Simulation summary

With r²SCAN+rVV10, we obtain for orthorhombic Ba₂BiMnS₅ (Cmc2₁, no. 36) a magnitude of the Mn spin magnetic moment with spin-orbit coupling of 3.47 Bohr magnetons.
With r2SCAN meta-GGA, we obtain for hexagonal W₅N₆ (P6₃/mcm, no. 193) an EFG tensor eigenvalue Vzz for N of -1.37 ×10²¹ V/m², a N quadrupolar asymmetry parameter ηQ of 0.58, an unsigned quadrupole coupling constant (QCC) of N of 0.678 MHz and a highest ν_NQR(N) of 0.606 MHz.
With r2SCAN meta-GGA, we obtain for trigonal RuNi₇Ge₄ (P3̄m1, no. 164) an electronic DOS in a window of about ±0.4 eV centered on the Fermi energy of 0.565 states/eV per atom.
Calculations on orthorhombic yttrium orthoaluminate (YAlO₃) (Imma, no. 74) with PET-OMAD-S (machine-learned potential) yield a cell volume per atom of 10.1 Å^3/atom. Experimentally, YAlO3 (P63/mmc) has a volume of 12.34 Å³/atom (diffraction).
Calculations on CrFe5Co6 (Immm) with r2SCAN meta-GGA yield a cell volume per atom of 11.5 Å^3/atom.
With r2SCAN meta-GGA, we obtain for delafossite copper scandium oxide (R3̄m, no. 166) a cell volume per atom of 12.7 Å^3/atom. Experimentally, it has a volume of 12.75 Å³/atom (diffraction).
Calculations on hexagonal LaRhPt (P6̄m2, no. 187) with r2SCAN meta-GGA yield an absorptive part of the interband relative permittivity at 3 eV of 20 and an absorptive part of the interband relative permittivity at 5 eV of 7.7.
Calculations on orthorhombic Sr₄SeSTe₂ (Pmm2, no. 25) with PET-OMat-S (machine-learned potential) yield an arithmetic mean of the Voigt and Reuss shear moduli of 23.76 GPa, a Young's modulus (Voigt–Reuss–Hill average) of 58.61 GPa, a max. Γ phonon freq. (computed cell) of 188.1 1/cm, an isotropic Poisson ratio (VRH) of 0.233, an isotropic aggregate VP of 3.936 km s⁻¹ and a S-wave velocity of the polycrystalline material of 2.322 km s⁻¹.
Calculations on rhombohedral BaTa₂O₃(PO₄)₂ (R3̄m, no. 166) with HSE06 hybrid DFT yield a theoretical Eg^dir of 4.35 eV, a theoretical band gap including spin-orbit coupling of 4.27 eV and a theoretical smallest same-k valence-to-conduction gap with SOC of 4.27 eV.
With r2SCAN meta-GGA, we obtain for triclinic Ag₃(AsO₄)₂ (P1̄, no. 2) an EFG tensor eigenvalue Vzz for As of 6.79 ×10²¹ V/m², an As quadrupolar asymmetry parameter ηQ of 0.99, an unsigned quadrupole coupling constant (QCC) of As of 51.1 MHz and a highest ν_NQR(As) of 29.4 MHz.
Calculations on C4H6MnO6 (P212121) with r²SCAN+U+rVV10 yield an electron effective mass mn* (density of states) of 12 m_e, a 300 K effective density of conduction-band states NC of 1e+21 per cm³, a CB1–CB2 separation within the CBM spin channel of 0.00 eV, a valence-band hole effective mass of 20 m_e, a mh* (DOS) of 19 m_e and an effective density of states in the valence band at room temperature of 2.1e+21 per cm³.
Calculations on a native O interstitial in monoclinic CuNbO₃ (P2₁/c, no. 14) with r²SCAN with HSE06 band edges (remark: further charges may be stable) yield a (-/0) level relative to the valence band maximum of 0.74 eV, a (-/0) level's depth below the conduction band minimum of 1.08 eV, a (2-/-) level relative to the valence band maximum of 1.12 eV and a (2-/-) level's depth below the conduction band minimum of 0.69 eV.